Calculated properties

r2SCAN run on Th2Pd3Ge4 in Amm2, no. 38 finished: ΔHf = -0.8 eV per atom
PET-MAD-S 1.6 (machine-learned potential) run on B2CS in R3m, no. 160 finished: ΔHf = -0.2 eV per atom
PBEsol run on FeSi-type RhSi finished: ΔHf = -0.9 eV per atom [measured: formation enthalpy -122.17 kJ/mol, or -0.63312 eV/atom]
r2SCAN+rVV10 run on ZnGeBr2F2 in C2 finished: ΔHf = -1.5 eV per atom
PBE+D3(BJ) run on ordered In0.5Ga0.5S0.75Te0.25 in Cm, no. 8, 2D slab, 1 monolayer finished: ΔHf = -0.5 eV per atom
r2SCAN+U run on VMoO3F in Amm2, no. 38 finished: ΔHf = -2.4 eV per atom
r2SCAN+D4 run on C3PN3 in R3m finished: ΔHf = 0.7 eV per atom
r2SCAN run on Mo3O6(BO3)2 in Cm finished: ΔHf = -2.1 eV per atom
PBEsol run on AcAl2Si2 in I4/mmm, no. 139 finished: ΔHf = -0.4 eV per atom
r2SCAN run on Ruddlesden-Popper Ca3Ti2O7 finished: ΔHf = -3.4 eV per atom [measured: formation enthalpy -3999.1 kJ/mol, or -3.454 eV/atom (298 K)]
PBE run on AlCu in Pmmn, no. 59 (remark: doubtful: it includes the strain energy of another functional's geometry) finished: ΔHf = -0.1 eV per atom [measured: AlCu (η2, C2/m): formation enthalpy -39.9 kJ/mol]
r2SCAN run on Cd2(CN2)Cl2 in C2/m, no. 12 finished: ΔHf = -0.6 eV per atom
SevenNet-0 (machine-learned potential) run on WMoNSi in Pmm2, no. 25 finished: ΔHf = -0.3 eV per atom
PBEsol run on BaRu2Sb2 in I4/mmm, no. 139 finished: ΔHf = -0.4 eV per atom
r2SCAN run on Mg2TaN3 in Cmc21 finished: ΔHf = -1.3 eV per atom
r2SCAN+U run on Li2CrO2F in P63/mmc, no. 194 finished: ΔHf = -2.6 eV per atom
r2SCAN+D4 run on ZrNF in R-3m, no. 166 finished: ΔHf = -2.9 eV per atom
r2SCAN+rVV10 run on Bi2GaTe3Cl3 in R-3, no spin finished: ΔHf = -0.7 eV per atom
r2SCAN run on Mg2Ni3O5 in C2/m, no. 12 finished: ΔHf = -1.9 eV per atom
r2SCAN+rVV10 run on Hf2TeBr6 in P-1, no. 2, NM calculation finished: ΔHf = -1.4 eV per atom
HSE06 run on ordered BeSe0.6S0.4 in Cmc21, no. 36 finished: ΔHf = -1.0 eV per atom
PBE run on K2AgVS4 in Fddd, no. 70 finished: ΔHf = -1.0 eV per atom
r2SCAN run on LiCu3SeS in P21, no. 4 finished: ΔHf = -0.4 eV per atom
PBE run on gamma TiAl finished: ΔHf = -0.4 eV per atom [measured: formation enthalpy -72.7 kJ/mol]